DFT results

1. Zr$_8$Pd$_3$Au (P4/mmm): DFT (r2SCAN) 4d-projected local density of states at the Fermi level per eV per zirconium atom 0.61, 4d-projected local density of states at the Fermi level per eV per palladium atom 0.26, 5d-projected local density of states at the Fermi level per eV per gold atom 0.086
2. Zr2Cd (I4/mmm): DFT (r2SCAN) formation energy per atom -0.1 eV/atom
3. NaMgSnCl6 (P-31c): r²SCAN+rVV10 distance to the convex hull 76 meV atom⁻¹, cohesive energy (E$_{coh}$) 3.29 eV/atom, ρ 2.82 g/cm^3, formation energy per atom including spin-orbit coupling -1.698 eV/atom
4. RbSbF$_5$ (P1): r²SCAN+rVV10 theoretical electronic band gap 3.7 eV
5. La$_3$IO$_8$ (Cmcm): DFT (r2SCAN) distance to the convex hull 0.0 meV atom⁻¹, cohesive energy (E$_{coh}$) 5.60 eV/atom, ρ 6.50 g/cm^3, formation energy per atom including spin-orbit coupling -2.613 eV/atom
6. Y$_2$ZnAl (P4/mmm): DFT (PBEsol) mean atomic volume 22 A^3/atom
7. GdHoH$_2$I$_4$ (P$\bar{6}$m2): r²SCAN+rVV10 (remark: 4f levels left out) distance to the convex hull 1 meV atom⁻¹, ρ 6.51 g/cm^3, net magnetic moment excluding Ho 4f moments 0.00 μB per formula unit
8. FeRuIr$_4$ (Cmc2$_1$): DFT (r2SCAN) ρ × λ (worst axis) 18.6 ×10⁻¹⁶ Ω m²
9. CaNi$_3$ (P6$_3$/mmc): DFT (r2SCAN) ρ 5.44 g/cm^3, energy relative to competing phases 79 meV atom⁻¹, cohesive energy (E$_{coh}$) 4.04 eV/atom, density of states at the Fermi level 0.80 per eV per atom
10. Mn$_3$Cr$_3$Sb$_2$O$_{16}$ (Cm): r²SCAN+U ρ 5.13 g/cm^3
11. tetragonal InGaSb$_2$(100) [zincblende (110)] with an orthorhombic Y$_3$Ge$_4$(001) overlayer: r²SCAN+rVV10 with HSE06 band edges (remark: this method failed a lab check: a barrier's change between two metals on one substrate) Schottky barrier height for electrons 0.186 eV, Schottky barrier height for holes -0.0738 eV
12. NaAlTe$_2$ (I4/mcm): r²SCAN+rVV10 ΔE(VB1–VB2) 0.27 eV
13. ScRu$_2$Al (Imm2): DFT (r2SCAN) 3d orbital population per Sc atom (occupied states) 1.9, normalized first moment of the occupied Sc 3d projected density of states about E$_F$ -2.64 eV, 4d orbital population per Ru atom (occupied states) 7.4, normalized first moment of the occupied Ru 4d projected density of states about E$_F$ -2.68 eV, 3p orbital population per Al atom (occupied states) 2.2, normalized first moment of the occupied Al 3p projected density of states about E$_F$ -3.41 eV
14. MgMnSc$_2$O$_6$ (R$\bar{3}$): r²SCAN+U principal component of the electric field gradient at the magnesium site 0.68 ×10²¹ V/m², asymmetry parameter of the electric field gradient at Mg 0.00, Mg NQCC (absolute value) 3.25 MHz, max. NQR freq. (Mg) 0.976 MHz, principal component of the electric field gradient at the manganese site -1.06 ×10²¹ V/m², asymmetry parameter of the electric field gradient at Mn 0.00
15. Cd8S3SeTe4 (P3m1): DFT (r2SCAN) a-axis length 4.417 Å, cell length c 28.95 Å, ρ 5.381 g/cm^3, ⟨d$_{NN}$⟩ 2.643 Å
16. Na$_{14}$Mg$_2$Te$_9$ (P$\bar{3}$), Va$_\text{Na}$ defect, 2c position, (x, y, z) = (0, 0, 0.25), growth chemical potentials minimizing the defect's E$_{form}$: r²SCAN+rVV10 with HSE06 band edges (remark: further charges may be stable) midgap formation energy 0.44 eV
17. La$_5$Sn$_3$(0001) surface (P6$_3$/mcm), outermost layer a half-occupied layer of La, subsurface La$_3$Sn$_3$: DFT (r2SCAN) mean of the two principal surface stresses (tension positive) 0.2 N/m
18. CaPu$_4$O$_{12}$ (C2/m): r²SCAN+U average Bader volume of Ca 11.6 Å³, average Bader volume of Pu 15.3 Å³, average Bader volume of O 16.1 Å³
19. orthorhombic YTiO$_3$: r²SCAN+U band-gap shift per unit pressure -12.5 meV/GPa, theoretical band-gap deformation potential dE_g/d ln V 2.33 eV, theoretical logarithmic volume derivative of the minimum direct bandgap 1.47 eV, relative change in magnetic moment per unit volumetric strain, (dM/M)/(dV/V) 0.08, bulk modulus of elasticity 186 GPa; vs experiment: bulk modulus = 163 GPa (orthorhombic perovskite (GdFeO3 type), 295 K, synchrotron powder XRD in diamond-anvil cell)
20. Sr$_2$MgAg (P4mm): hybrid DFT (HSE06) mean atomic volume 34 A^3/atom
21. Pr2Ir3Ge5 (Ibam): DFT (r2SCAN) Im ε$_{inter}$ at ħω = 3 eV 14, Im ε$_{inter}$ at ħω = 5 eV 11
22. AgSbS2 (Pnma), at 3 GPa: vdW-DF-cx theoretical electronic band gap 1.3 eV; vs experiment: AgSbS2 (phase not stated) at ambient pressure: band gap = 1.72 eV
23. cubic TlCdF$_3$: hybrid DFT (HSE06) strong-absorption onset (α = 10 μm⁻¹) 5.631 eV, R(589 nm) 6.168 %, real refractive index (589 nm) 1.661, extinction coefficient at 589 nm 0.000, real refractive index (193 nm) 2.239, extinction coefficient at 193 nm 0.486
24. GaSiIO$_6$ (P312): evGW0@r²SCAN theoretical electronic band gap 2.6 eV
25. KMnAs$_2$O$_7$ (P$\bar{1}$): r²SCAN+U effective mass of electrons 1.60 m0
26. amorphous Sn79Al21 oxide: r²SCAN+rVV10 (remark: a learned potential made the glass) mass density 5.966 g/cm^3, modulus of elasticity in tension 126.756 GPa, average cation coordination number 5.589, avg. bond length 2.022 Å, formation energy -1.994 eV/atom
27. HfNb$_3$Mo$_3$Al (R3): PBEsol+DMFT largest long-lived d-shell local moment in the paramagnetic state 0.078 Bohr magnetons, largest instantaneous d-shell magnetic moment 1.778 Bohr magnetons, effective mass enhancement 1.106
28. NbSbSe$_4$ (P$\bar{1}$): r²SCAN+rVV10 mean atomic volume 26 A^3/atom
29. RaTa$_6$O$_{16}$ (Amm2): DFT (r2SCAN) principal component of the electric field gradient at the radium site -35.6 ×10²¹ V/m², asymmetry parameter of the electric field gradient at Ra 0.60
30. K$_2$SrCdSb$_2$ (Pmc2$_1$): r²SCAN and r²SCAN+rVV10 high-frequency relative permittivity 8.62, ε$_{ion}$ 5.86, refractive index 2.94, optical birefringence 0.364, normal-incidence reflectivity from ε$_∞$ 0.242, electronic polarizability α$_e$ 34.0 Å³ per formula unit
31. P (C2/m): hybrid DFT (HSE06) theoretical electronic band gap 3.4 eV; vs experiment: P (black phosphorus (orthorhombic), Cmce): band gap = 0.33 eV (4.4 K, scanning tunneling spectroscopy)
32. Ca$_2$Pt$_7$AlP$_3$ (I$\bar{4}$m2): DFT (r2SCAN) mean atomic volume 17 A^3/atom